SmRh2 (Fd-3m): calculated and measured properties

Volume. Calculations give 17.76 Å³/atom with PBE+D3, 17.8 Å³/atom with PBE0, 18.65 Å³/atom with MACE-MPA-0 (a learned potential that was trained on PBE), at its own relaxed structure and not DFT's, 18.37 Å³/atom with PBE, 17.64 Å³/atom with vdW-DF-cx, 17.12 Å³/atom with LDA, 17.78 Å³/atom with r²SCAN+D4, 17.8 Å³/atom with r²SCANh, 18.84 Å³/atom with rVV10, 17.56 Å³/atom with PBEsol, 17.96 Å³/atom with r2SCAN, 18.36 Å³/atom with PET-OMat (a learned potential that was trained on PBE), at its own relaxed structure and not DFT's, 17.78 Å³/atom with HSE06 and 17.69 Å³/atom with SCAN. Measurements give 17.86 Å³/atom (diffraction).

Lattice constant a. Calculations give 7.611 Å with PBE, 7.458 Å with HSEsol, 7.528 Å with HSE06, 7.531 Å with PBE0, 7.532 Å with r²SCANh, 7.695 Å with LAK, 7.434 Å with LDA, 7.49 Å with AM05, 7.497 Å with PBEsol, 7.554 Å with r2SCAN, 7.523 Å with r²SCAN+rVV10, 7.514 Å with OFR2, 7.596 Å with optB88-vdW and 7.739 Å with BLYP. Experiment gives 7.54 Å (MgCu2 type, Sm-rich), 7.539 Å (MgCu2 type) and 7.537 Å (powder X-ray diffraction at room temperature).

Formation energy. Calculations give -0.706 eV/atom with r²SCAN-L, -0.702 eV/atom with MACE-MPA-0 (a learned potential that was trained on PBE), at its own relaxed structure and not DFT's, -0.878 eV/atom with HSE06+D3, -0.682 eV/atom with PBE, -0.705 eV/atom with optB86b-vdW, -0.707 eV/atom with rev-vdW-DF2, -0.75 eV/atom with vdW-DF2, -0.692 eV/atom with LDA, -0.677 eV/atom with revPBE, -0.709 eV/atom with vdW-DF3-opt2, -0.66 eV/atom with MS2, -0.677 eV/atom with PBEsol, -0.746 eV/atom with BLYP and -0.754 eV/atom with r2SCAN. Experiment gives -196.5 kJ/mol, or -0.6789 eV/atom (formation enthalpy, direct synthesis calorimetry at 1273 K) and -197 kJ/mol, or -0.679 eV per atom (formation enthalpy, by direct synthesis calorimetry).